Reported measurements

formula	unit cell volume (experimental) [Å³]
GaH2C2NCl3 (P21/c, 36 atoms per cell, 123 K, diffraction)	658.8
CaZn2P2 (trigonal P-3m1 Zintl phase, P-3m1, 5 atoms per cell, powder X-ray diffraction refinement)	96.53